First-principles data

r²SCAN run on LiNiCuSn [No. 216] finished: density = 7.47 g/cm³, energy above competing phases = 68 meV/atom, cohesive energy = 3.52 eV/atom, states at Fermi level = 0.39 per eV per atom
r²SCAN run on double perovskite cesium sodium bismuth chloride finished: volume = 32.2 Å³/atom [experimental value: volume 31.87 Å³/atom (298 K, diffraction)]
PBEsol run on NaYSe2 [No. 166], (0001) in-plane biaxial strain of -0.8% finished: transverse speed of sound in a polycrystal = 2.442 km/s, elastic Debye temperature = 277.0 K
r2SCAN+rVV10 run on delafossite SmCuO2 finished: density = 6.23 g/cm³, energy above competing phases = 67 meV/atom
r²SCAN run on Lu3Ni2B2N3 [I4/mmm] finished: density = 10.38 g/cm³, energy above competing phases = 2 meV/atom, cohesive energy = 6.29 eV/atom, states at Fermi level = 0.24 per eV per atom
r²SCAN run on FrMgF3 [No. 221] finished: density = 6.53 g/cm³, energy above competing phases = 99 meV/atom
r²SCAN run on ordered YHf0.5Zr0.5Sb [No. 115] (remark: the magnetic order is undecided) finished: magnetic moment = 0.14 μB/atom
GFN1-xTB (tight binding) run on cubic boron arsenide [No. 216] finished: volume = 13.1 Å³/atom [experimental value: volume 13.63 Å³/atom (diffraction)]
PBEsol run on D019 Mg3Sn, (0001) surface, 13.0 Å thick layer finished: surface energy = 0.56 J/m2
PBEsol run on AlB2-type TaB2 [P6/mmm] finished: density of states within about 0.2 eV of the Fermi level = 0.322 states/eV per atom, mean Fermi velocity = 8.924 10⁵ m/s, shear modulus (Hill average) = 214.4 GPa, Young's modulus (Hill average) = 525.7 GPa, elastic constant C11 = 627.5 GPa, elastic constant C12 = 151.0 GPa [experimental value: shear modulus 228 GPa (powder), Young's modulus 550 GPa]
r²SCAN run on Na2SO4 [I-42m] finished: density = 2.12 g/cm³, cohesive energy = 4.28 eV/atom [experimental value: Na2SO4 (Fddd): density 2.66 g/cm³ (298 K), cohesive energy 2877.2 kJ/mol (enthalpy of atomisation at 298.15 K)]
PBE run on WP2 [Cmc21], (010) surface, 22.3 Å film finished: density of states within about 0.2 eV of the Fermi level = 0.282 states/eV per atom
PBEsol, quasi-harmonic to first order run on Li4ZnP2 [No. 160] finished: mean linear thermal expansion at 300 K by PBEsol = 26.9 10⁻⁶/K, mean Grüneisen parameter at 300 K by PBEsol = 1.63, thermal pressure coefficient at 300 K by PBEsol = 4.09 MPa/K
PBEsol run on ZrZnGa [No. 65] finished: resistivity at 300 K of a square wire 8 nm wide = 27.3 μΩ cm
PBEsol run on TaNb2 [No. 139] finished: resistivity at 300 K = 17.8 μΩ cm
G₀W₀@r2SCAN, before the exciton run on Na4P2S7 [Fmm2] finished: calculated band gap by G0W0, before the exciton = 4.41 eV